* KBa4B3N6 in R-3m, site: Ba2: an estimate of the light of Eu²⁺ (r²SCAN+U ΔSCF and a learned potential's force constants) estimated energy difference between the Eu(II) absorption and emission maxima 0.39 eV, estimated Eu²⁺ emission bandwidth at 300 K 254 meV